PBEsol+DMFT predicts that the (100) surface plane of YRhPO (space group P4/nmm, #129) (3.9 Å thin film) has an electronic specific heat coefficient of 13.176 mJ/(mol K²).
PBEsol+DMFT predicts that a sheet of Ni5GaSe2 (space group I4/mmm) (2 layers) has an electronic specific heat coefficient of 12.936 mJ/(mol K²).
PBEsol+DMFT predicts that CuAgS3 (space group C2) has an electronic specific heat coefficient of 7.055 mJ/(mol K²).
PBEsol+DMFT gives trinickel disulphide (Ni3S2) (space group Cmcm, #63) an electronic specific heat coefficient of 12.250 mJ/(mol K²). Experimentally, Ni3S2 (R32) has a Sommerfeld coefficient of 8.1 mJ/(mol K²) (at low temperatures, by heat-pulse calorimetry).
PBEsol+DMFT predicts that Lu2PdAg (space group P4/mmm) has an electronic specific heat coefficient of 6.012 mJ/(mol K²).
PBEsol+DMFT gives NbRuMo4 (space group Cmmm, #65) an electronic specific heat coefficient of 13.404 mJ/(mol K²).
PBEsol+DMFT gives RuPtGa2 (space group Fm-3m) an electronic specific heat coefficient of 3.768 mJ/(mol K²).
PBEsol+DMFT gives Co4NiPt3 (space group Cm, #8) (lattice fixed to that of Co4PdPt3) an electronic specific heat coefficient of 165.04 mJ/(mol K²).
PBEsol+DMFT predicts that CoNiRu6 (space group Cmmm) has an electronic specific heat coefficient of 100.48 mJ/(mol K²).
PBEsol+DMFT gives Y3PdCd2 (space group P-3m1) an electronic specific heat coefficient of 8.454 mJ/(mol K²).
PBEsol+DMFT gives Ta2VMn3 (space group P63/mmc, #194) an electronic specific heat coefficient of 38.202 mJ/(mol K²).
PBEsol+DMFT gives CoNi2 (space group I4/mmm, #139) an electronic specific heat coefficient of 72.72 mJ/(mol K²).
PBEsol+DMFT gives Co3CuPtNi3 (space group Fmmm, #69) an electronic specific heat coefficient of 194.72 mJ/(mol K²).
PBEsol+DMFT gives MgTiZn (space group P4/nmm, #129) an electronic specific heat coefficient of 5.478 mJ/(mol K²).
PBEsol+DMFT predicts that La2Cr2CSi2 (space group I4/mmm) (at 6 GPa) has an electronic specific heat coefficient of 20.272 mJ/(mol K²).
PBEsol+DMFT gives a (100) film of LaPdGe2Si (slab thickness of about 11 Å, indexed in the ordered cell, La atoms nearest the surface replaced with Pr) an electronic specific heat coefficient of 3.860 mJ/(mol K²).
PBEsol+DMFT gives TaMoSi2C4 (space group P3m1, #156) an electronic specific heat coefficient of 7.464 mJ/(mol K²).
PBEsol+DMFT predicts that VCuAl (space group P4/nmm, #129) has an electronic specific heat coefficient of 5.229 mJ/(mol K²).
PBEsol+DMFT predicts that the (001) surface plane of RhNi4Cu4 (space group I4/mmm, #139) (3.5 Å thin film) has an electronic specific heat coefficient of 180.18 mJ/(mol K²).
PBEsol+DMFT gives Ni5Cu2Au2 (space group Immm, #71) ((001) biaxial strain, ε∥ = +2%, ε⊥ = 0) an electronic specific heat coefficient of 84.879 mJ/(mol K²).
PBEsol+DMFT gives Co3Ni (space group R-3m, #166) an electronic specific heat coefficient of 55.44 mJ/(mol K²).
PBEsol+DMFT gives ErCoC (space group P42/mmc, #131) an electronic specific heat coefficient of 16.065 mJ/(mol K²).
PBEsol+DMFT predicts that CrRuFe2 (space group P4/mmm, #123) (under uniaxial strain of +2.4% in the [110] direction, other dimensions fixed) has an electronic specific heat coefficient of 22.524 mJ/(mol K²).
PBEsol+DMFT predicts that titanium diarsenide (TiAs2) (space group P6422, #181) has an electronic specific heat coefficient of 4.047 mJ/(mol K²).
PBEsol+DMFT gives LuTiSi (space group P4/nmm) an electronic specific heat coefficient of 6.615 mJ/(mol K²).
PBEsol+DMFT gives MgTaRh2 (space group P4/mmm, #123) (lattice fixed to that of MgWRh2) an electronic specific heat coefficient of 7.640 mJ/(mol K²).
PBEsol+DMFT predicts that the (110) surface of CrMn2Al (space group P4/mmm) (4.0 Å film) has an electronic specific heat coefficient of 64.52 mJ/(mol K²).
PBEsol+DMFT predicts that Sr2CuO4 (space group I4/mmm, #139) has an electronic specific heat coefficient of 2.023 mJ/(mol K²).
PBEsol+DMFT gives the (100) surface plane of CuAsO4 (space group I41md, #109) (9.5 Å thin film) an electronic specific heat coefficient of 9.876 mJ/(mol K²).
PBEsol+DMFT predicts that Zr2NbC2N (space group I4/mmm) has an electronic specific heat coefficient of 4.686 mJ/(mol K²).
PBEsol+DMFT predicts that Ta3Co7FeAl (space group P3m1, #156) has an electronic specific heat coefficient of 77.65 mJ/(mol K²).
PBEsol+DMFT gives RuAl3 (space group P63/mmc, #194) an electronic specific heat coefficient of 2.432 mJ/(mol K²).